Values from experiment

composition & method & cell volume [Å³] \\
\hline
BaDy2O4 (orthorhombic Pnam, Pnma, Z = 4, 0.07 K, Pnam setting, neutron powder diffraction) & experiment & 437.4 \\
Be (hcp, P63/mmc, 2 atoms per cell, 291 K) & experiment & 16.2 \\
KH3CSO4 (P21/c, 40 atoms per cell, 130 K, diffraction) & experiment & 465.8 \\
C4H2O3N4Cl2 (P21/c, 60 atoms per cell, 100 K, diffraction) & experiment & 783 \\